First-principles data

| crystal | space group | method | result | expt. |
|---|---|---|---|---|
| YTi2Ir3 | P4/mmm | r2SCAN | distance to the convex hull 33 meV atom⁻¹; cohesive energy per atom 6.75 eV atom⁻¹; DOS at the Fermi level 0.24 per eV per atom; Sommerfeld parameter γ from the bare DOS at EF 3.36 mJ/(mol K²); theoretical density 12.77 g cm⁻³; formation energy E_f calculated with spin–orbit coupling (SOC) -0.928 eV atom⁻¹ | - |
| SrCaY2 | P4mm | r2SCAN | distance to the convex hull 104 meV atom⁻¹; cohesive energy per atom 2.93 eV atom⁻¹; DOS at the Fermi level 0.82 per eV per atom; Sommerfeld parameter γ from the bare DOS at EF 7.72 mJ/(mol K²); theoretical density 3.13 g cm⁻³ | - |
| La4CoZn2 | P2_1/m | r2SCAN | distance to the convex hull 67 meV atom⁻¹; cohesive energy per atom 3.49 eV atom⁻¹; DOS at the Fermi level 0.83 per eV per atom; Sommerfeld parameter γ from the bare DOS at EF 13.65 mJ/(mol K²); theoretical density 6.45 g cm⁻³ | - |
| Sr2ZnIn2 | Amm2 | r2SCAN | distance to the convex hull 78 meV atom⁻¹; cohesive energy per atom 2.39 eV atom⁻¹; DOS at the Fermi level 0.55 per eV per atom; Sommerfeld parameter γ from the bare DOS at EF 6.40 mJ/(mol K²); theoretical density 5.21 g cm⁻³ | - |
| PtAgAu6 | P4/mmm | r2SCAN | distance to the convex hull 10 meV atom⁻¹; cohesive energy per atom 3.66 eV atom⁻¹; DOS at the Fermi level 0.26 per eV per atom; Sommerfeld parameter γ from the bare DOS at EF 4.96 mJ/(mol K²); theoretical density 17.95 g cm⁻³; formation energy E_f calculated with spin–orbit coupling (SOC) -0.019 eV atom⁻¹ | - |
| Ba2CaAl | Imm2 | r2SCAN | distance to the convex hull 76 meV atom⁻¹; cohesive energy per atom 2.51 eV atom⁻¹; DOS at the Fermi level 0.60 per eV per atom; Sommerfeld parameter γ from the bare DOS at EF 5.64 mJ/(mol K²); theoretical density 3.19 g cm⁻³ | - |
| Hf5VSi4 | P4/m | r2SCAN | distance to the convex hull 30 meV atom⁻¹; cohesive energy per atom 6.31 eV atom⁻¹; DOS at the Fermi level 0.39 per eV per atom; Sommerfeld parameter γ from the bare DOS at EF 9.1 mJ/(mol K²); theoretical density 10.15 g cm⁻³; formation energy E_f calculated with spin–orbit coupling (SOC) -0.801 eV atom⁻¹ | - |
| La3Ni8Rh | R-3m | r2SCAN | distance to the convex hull 16 meV atom⁻¹; cohesive energy per atom 4.86 eV atom⁻¹; DOS at the Fermi level 0.58 per eV per atom; Sommerfeld parameter γ from the bare DOS at EF 16.4 mJ/(mol K²); theoretical density 8.88 g cm⁻³ | - |
| Sr13Al14 | C2/m | r2SCAN | distance to the convex hull 27 meV atom⁻¹; cohesive energy per atom 2.97 eV atom⁻¹; DOS at the Fermi level 0.40 per eV per atom; Sommerfeld parameter γ from the bare DOS at EF 25.4 mJ/(mol K²); theoretical density 3.12 g cm⁻³ | - |
| Th2MgRuTl | P2_1/m | r2SCAN | distance to the convex hull 0.0 meV atom⁻¹; cohesive energy per atom 4.76 eV atom⁻¹; DOS at the Fermi level 0.59 per eV per atom; Sommerfeld parameter γ from the bare DOS at EF 6.95 mJ/(mol K²); theoretical density 9.96 g cm⁻³; formation energy E_f calculated with spin–orbit coupling (SOC) -0.390 eV atom⁻¹ | - |
| Ba2YSb2 | Ibam | r2SCAN+rVV10 | distance to the convex hull 113 meV atom⁻¹; cohesive energy per atom 4.03 eV atom⁻¹; DOS at the Fermi level 0.40 per eV per atom; Sommerfeld parameter γ from the bare DOS at EF 4.75 mJ/(mol K²); theoretical density 4.94 g cm⁻³; formation energy E_f calculated with spin–orbit coupling (SOC) -1.156 eV atom⁻¹ | - |
| Na2LiFeN2 | Ibam | r2SCAN+rVV10 | distance to the convex hull 53 meV atom⁻¹; cohesive energy per atom 3.32 eV atom⁻¹; DOS at the Fermi level 0.31 per eV per atom; Sommerfeld parameter γ from the bare DOS at EF 4.38 mJ/(mol K²); theoretical density 2.40 g cm⁻³ | - |
| Fe3Pt | I4/mmm | r2SCAN | distance to the convex hull 53 meV atom⁻¹; cohesive energy per atom 5.07 eV atom⁻¹; DOS at the Fermi level 0.68 per eV per atom; Sommerfeld parameter γ from the bare DOS at EF 6.44 mJ/(mol K²); theoretical density 11.45 g cm⁻³; formation energy E_f calculated with spin–orbit coupling (SOC) -0.152 eV atom⁻¹ | - |
| Mg3Zr2Cu4 | P-3m1 | r2SCAN | distance to the convex hull 76 meV atom⁻¹; cohesive energy per atom 3.65 eV atom⁻¹; DOS at the Fermi level 0.45 per eV per atom; Sommerfeld parameter γ from the bare DOS at EF 9.63 mJ/(mol K²); theoretical density 5.65 g cm⁻³ | - |
| Cr2B | I4/mcm | r2SCAN | distance to the convex hull 66 meV atom⁻¹; cohesive energy per atom 4.61 eV atom⁻¹; DOS at the Fermi level 0.71 per eV per atom; Sommerfeld parameter γ from the bare DOS at EF 5.01 mJ/(mol K²); theoretical density 6.88 g cm⁻³ | density = 6.53 g/cm³ (tetragonal); Cr2B (Fddd): Sommerfeld coefficient = 11.1 mJ/(mol K²) (from 2 to 10 K, from the heat capacity, on a polycrystal) |
| Mg3Ag2Al | Fd-3m | r2SCAN | distance to the convex hull 0.0 meV atom⁻¹; cohesive energy per atom 2.58 eV atom⁻¹; DOS at the Fermi level 0.28 per eV per atom; Sommerfeld parameter γ from the bare DOS at EF 4.02 mJ/(mol K²); theoretical density 4.60 g cm⁻³ | - |